{"compound": "monoclinic In2Te2Se", "space_group": "Cc", "method": "r²SCAN+rVV10", "incompressibility [GPa]": 24}
{"compound": "cubic VFe2Si", "space_group": "F-43m", "method": "SevenNet-0 (machine-learned potential)", "modulus of rigidity (Hill average) [GPa]": 17.64, "Young's modulus (Voigt–Reuss–Hill average) [GPa]": 50.72, "single-crystal elastic constant C11 [GPa]": 143.6, "single-crystal elastic constant C12 [GPa]": 133.3, "single-crystal elastic constant C44 [GPa]": 37.55, "highest Γ-point phonon frequency of the simulation cell [cm-1]": 307.5}
{"compound": "rhombohedral PdCoO2(01-12)/orthorhombic Li2PdO2(001) junction", "method": "r²SCAN+rVV10", "closest atomic contact across the interface [angstrom]": 1.94, "interfacial dipole energy [eV]": 1.70}
{"compound": "tetragonal distrontium stannate", "space_group": "P4_2/ncm", "method": "r2SCAN meta-GGA", "shear modulus [GPa]": 57, "tensile modulus [GPa]": 148}
{"compound": "tetragonal LiIn3As2Se2", "space_group": "P-4m2", "method": "r²SCAN+rVV10", "distance to the convex hull [meV atom⁻¹]": 6, "cohesive energy [eV/atom]": 3.32, "density [g/cm^3]": 5.08}
{"compound": "hexagonal Hf4AlAsN2", "space_group": "P-6m2", "method": "r2SCAN meta-GGA", "ρ(300 K) [μΩ cm]": 37.6}
{"compound": "Li3GaH6", "space_group": "P21/c", "method": "r2SCAN meta-GGA", "VB1–VB2 splitting [eV]": 0.48}
{"compound": "(110)-oriented tetragonal MgZrZn2 surface", "space_group": "P4/mmm", "system": "6.5 Å thin film", "method": "HSE06 hybrid DFT", "density of states N(E) averaged over approximately EF ± 0.2 eV [states/eV per atom]": 0.572}
{"compound": "tetragonal BeCdPb2As4", "space_group": "I-4", "method": "MS1", "density of states N(E) averaged over approximately EF ± 0.2 eV [states/eV per atom]": 0.063}
{"compound": "hexagonal PaPtBe", "space_group": "P6_3/mmc", "method": "r2SCAN meta-GGA", "real part of the dielectric function at 633 nm": -1.4, "imaginary permittivity ε″ at 633 nm": 22}
{"compound": "orthorhombic Cu2SiSe2S", "space_group": "Cmc2_1", "method": "r2SCAN meta-GGA", "stiffness coefficient c44 [GPa]": 27.0, "stiffness coefficient c55 [GPa]": 30.2, "stiffness coefficient c66 [GPa]": 33.1}
{"compound": "monoclinic SrPbCdO2Cl2", "space_group": "Cm", "method": "r2SCAN meta-GGA", "Bader volume averaged over Sr sites [Å³]": 18.4, "Bader volume averaged over Pb sites [Å³]": 25.1, "Bader volume averaged over Cd sites [Å³]": 16.7, "Bader volume averaged over O sites [Å³]": 15.1, "Bader volume averaged over Cl sites [Å³]": 30.6}
{"compound": "TiV(PO4)2", "space_group": "P1", "method": "r²SCAN+U", "stiffness coefficient c44 [GPa]": 64.6, "stiffness coefficient c55 [GPa]": 63.2, "stiffness coefficient c66 [GPa]": 59.8, "stiffness coefficient c14 [GPa]": -7.1, "stiffness coefficient c15 [GPa]": -8.6, "stiffness coefficient c16 [GPa]": -9.5}
{"compound": "orthorhombic Zr2Rh3Si4", "space_group": "Cmce", "method": "r2SCAN meta-GGA", "absorptive part of the interband relative permittivity at 3 eV": 11, "absorptive part of the interband relative permittivity at 5 eV": 11}
{"compound": "monoclinic CaMg4S5", "space_group": "C2/m", "method": "r2SCAN meta-GGA", "distance to the convex hull [meV atom⁻¹]": 24, "cohesive energy [eV/atom]": 4.18, "density [g/cm^3]": 2.64}
{"compound": "orthorhombic NbV3C2", "space_group": "Imma", "method": "r2SCAN meta-GGA", "Bader volume averaged over Nb sites [Å³]": 14.8, "Bader volume averaged over V sites [Å³]": 11.0, "Bader volume averaged over C sites [Å³]": 11.7}
{"compound": "trigonal NaSrCdF6", "space_group": "P312", "method": "r2SCAN meta-GGA", "μ0M [T]": 0.080, "DOS spin polarization at EF [%]": -100}
{"compound": "Cd5SeS4", "space_group": "R3m", "system": "Se on Cd's site, site 3a at 0 0 0.8", "method": "r²SCAN+rVV10 with HSE06 band edges", "remark": "further charges may be stable", "(+/0) thermodynamic transition level above the valence band edge [eV]": 0.34, "(+/0) thermodynamic transition level below the conduction band edge [eV]": 1.37, "(0/-) thermodynamic transition level above the valence band edge [eV]": 1.54, "(0/-) thermodynamic transition level below the conduction band edge [eV]": 0.17, "(-/2-) thermodynamic transition level above the valence band edge [eV]": 1.66, "(-/2-) thermodynamic transition level below the conduction band edge [eV]": 0.05}
{"compound": "α-antimony dioxide", "system": "p-type conduction", "method": "r²SCAN+SOC", "thermopower at room temperature for a doping level of 1e+18 cm⁻³ [μV K⁻¹]": 647, "thermopower at room temperature for a doping level of 1e+19 cm⁻³ [μV K⁻¹]": 450, "thermopower at room temperature for a doping level of 1e+20 cm⁻³ [μV K⁻¹]": 259, "thermopower at room temperature for a doping level of 1e+21 cm⁻³ [μV K⁻¹]": 107}
{"compound": "weberite-type Na2Te2O7", "method": "HSE06 hybrid DFT", "theoretical Eg^dir [eV]": 2.71, "theoretical electronic band gap Eg with SOC included [eV]": 2.70}
{"compound": "tetragonal Mg2CdZn2Se5", "space_group": "I-4m2", "method": "r2SCAN meta-GGA", "mean atomic volume [A^3/atom]": 25.3}
{"compound": "monoclinic C5RuSe5", "space_group": "C2/c", "method": "rVV10", "lowest optical-branch frequency at the BZ center (negative for an imaginary mode) [cm-1]": 12.95}
{"compound": "monoclinic Ba2(TeO2)(TeO3)", "space_group": "Pm", "method": "r2SCAN meta-GGA", "αe": 4.95, "binding energy of the electron polaron [meV]": 174, "Fröhlich coupling constant α for holes": 4.32, "stabilisation energy of the hole polaron [meV]": 147, "mean longitudinal optical phonon energy [meV]": 32}
{"compound": "monoclinic lithium ditellurite", "space_group": "P2_1/c", "method": "r²SCAN+rVV10", "cV(298 K) [J/(g K)]": 0.492}
{"compound": "hexagonal SrCu4Ga6", "space_group": "P-6m2", "method": "r2SCAN meta-GGA", "Sr 4d partial density of states at the Fermi level per eV per Sr atom": 0.29, "Cu 3d partial density of states at the Fermi level per eV per Cu atom": 0.076, "Ga 4s partial density of states at the Fermi level per eV per Ga atom": 0.080, "Ga 4p partial density of states at the Fermi level per eV per Ga atom": 0.27}
{"compound": "(11-20)-oriented hexagonal Ca2Co12P7 surface", "space_group": "P-6", "system": "top layer Co, then Ca2P", "method": "r2SCAN meta-GGA", "E_vac − EF [eV]": 3.06}
{"compound": "Rb2Mg3CdF12", "space_group": "R-3m", "method": "r2SCAN meta-GGA", "electron band mass [m_0]": 10.00}
{"compound": "tetragonal V2AuAl", "space_group": "I4/mmm", "method": "r2SCAN meta-GGA", "n(V 3d) per atom summed over filled states": 4.0, "barycentre of the filled part of the V 3d band referenced to the Fermi energy [eV]": -1.46, "n(Au 5d) per atom summed over filled states": 9.5, "barycentre of the filled part of the Au 5d band referenced to the Fermi energy [eV]": -5.73, "n(Al 3p) per atom summed over filled states": 2.6, "barycentre of the filled part of the Al 3p band referenced to the Fermi energy [eV]": -3.45}
{"compound": "tetragonal BaCa2Pt2", "space_group": "I4/mmm", "method": "r2SCAN meta-GGA", "plasma frequency ωp [eV]": 2.56, "root-mean-square Fermi velocity [×10⁵ m/s]": 3.42, "ρλ [×10⁻¹⁶ Ω m²]": 29.7, "ωp,min [eV]": 2.36, "maximum Drude plasma frequency [eV]": 2.93, "ρ0λ along the best axis [×10⁻¹⁶ Ω m²]": 23.4}
{"compound": "M-YTaO4", "space_group": "C2/c", "experiment": "band gap = 5.0 eV (transmittance); YTaO4 (phase not stated): density = 7.5 g/cm³ (Nb-activated phosphor)", "method": "HSE06 hybrid DFT", "theoretical Eg^dir [eV]": 5.92, "theoretical electronic band gap Eg with SOC included [eV]": 5.74, "density [g/cm^3]": 7.56, "energy relative to the most stable decomposition products [meV atom⁻¹]": 6}
{"compound": "monoclinic Nb2Sn2Te5SSe2", "space_group": "Cm", "method": "rev-vdW-DF2", "E_form [eV/atom]": -0.38}
{"compound": "orthorhombic Mo2C(101)/hexagonal CaAgAs(0001) junction", "method": "r²SCAN+rVV10", "closest atomic contact across the interface [angstrom]": 2.34, "interfacial dipole energy [eV]": 1.74}